Computed values

compound & symmetry & system & observed & functional & remark & volume [Å³/atom] \\
\hline
La$_4$CoPd & C2/c & - & - & r2SCAN & - & 29 \\
In$_2$Ga$_2$NAs$_3$ & R3m & - & - & r2SCAN & - & 23 \\
NbVB$_2$ & Pmc2$_1$ & - & - & HSE06 & - & 10 \\
Ge$_2$H$_4$O$_2$SSe & Pc & at 1 GPa & - & r2SCAN+D3(BJ) & - & 14 \\
YGa$_3$N$_4$ & P6$_3$mc & - & - & r2SCAN & - & 13 \\
Mn2FeMoO6 & No. 146 & - & - & r2SCAN & doubtful & 10 \\
Y$_8$As$_3$Te$_4$Se & R$\bar{3}$m & - & - & r2SCAN+rVV10 & - & 27 \\
MgRh$_2$NiC & P4/mmm & -1.6% biaxial strain in the (110) plane & - & LDA & - & 12 \\
Cu4Al2InBS8 & C2 & -1% biaxial strain in the (001) plane & - & r2SCAN & - & 18 \\
Ti$_{10}$CdIn & C2/m & - & - & OFR2 & - & 17 \\
CaCuScS$_3$ & Pnma & - & - & r2SCAN & - & 19 \\
KBe2BO3F2 & R32 & - & volume = 11.78 Å³/atom (diffraction) & PET-OMAD-S (machine-learned potential) & - & 12 \\
MnZr$_6$Cl$_{15}$ & Im$\bar{3}$m & - & - & r2SCAN+rVV10 & - & 24 \\
Hg$_3$AuSi$_2$OF$_{13}$ & P1 & - & - & HSEsol & - & 14 \\
AlGa6As7 & R3m & - & - & PET-OMat-S+D3(BJ) (machine-learned potential) & - & 23 \\
Sn$_6$Ge$_7$C$_3$ & Pm & - & - & r2SCAN & - & 24 \\